First-principles data

- hexagonal Tl2OsO5 (P6_3/m): DFT (r2SCAN) net magnetic moment μ 0.0 Bohr magnetons per atom
- hexagonal BaPdAs (P-6m2): DFT (r2SCAN) net magnetic moment μ 0.0 Bohr magnetons per atom
- triclinic NaNpSn2Cl8 (P-1): r2SCAN+rVV10 net magnetic moment μ 0.3 Bohr magnetons per atom
- hexagonal vanadium(II) selenide (P6_3/mmc), (0001) in-plane biaxial strain of -2.4%, no out-of-plane cell relaxation: TPSS (remark: not the ground state) net magnetic moment μ 1.3 Bohr magnetons per atom
- orthorhombic Rb3Cu2MgF9 (Cmcm): DFT (r2SCAN) net magnetic moment μ 0.0 Bohr magnetons per atom
- K2PbNpCl8 (P2/m): r2SCAN+rVV10 net magnetic moment μ 0.2 Bohr magnetons per atom
- hexagonal Ti5Ga3 (P6_3/mcm): DFT (r2SCAN) net magnetic moment μ 0.2 Bohr magnetons per atom
- orthorhombic BiZn2IrO8 (Cmmm): DFT (r2SCAN) net magnetic moment μ 0.0 Bohr magnetons per atom
- ramsdellite manganese(IV) oxide (Pnma): r2SCAN+U net magnetic moment μ 0.0 Bohr magnetons per atom
- rhombohedral Fe3Sn2 (R-3m), at a pressure of 4.5 GPa: DFT (r2SCAN) net magnetic moment μ 1.4 Bohr magnetons per atom; vs expt.: Fe3Sn2 (R-3m) at ambient pressure: net moment 1.18 μB/atom (roughly, at 5 K)
- trigonal La3ScAs4 (P-3m1): r2SCAN+rVV10 net magnetic moment μ 0.0 Bohr magnetons per atom
- hexagonal moly disulfide (P6_3/mmc): HSE06+D3 net magnetic moment μ 0.0 Bohr magnetons per atom
- trigonal Hf2VS3Te3 (P3m1): EV93 net magnetic moment μ 0.1 Bohr magnetons per atom
- cubic PuAl3: DFT (LDA) (remark: not the ground state) net magnetic moment μ 1.3 Bohr magnetons per atom
- monoclinic Ba4Mg3Ga2 (C2/m): DFT (r2SCAN) net magnetic moment μ 0.1 Bohr magnetons per atom
- MnPtSe2S2 (P2/m), 4 + 4 superlattice: rev-vdW-DF2 net magnetic moment μ 0.5 Bohr magnetons per atom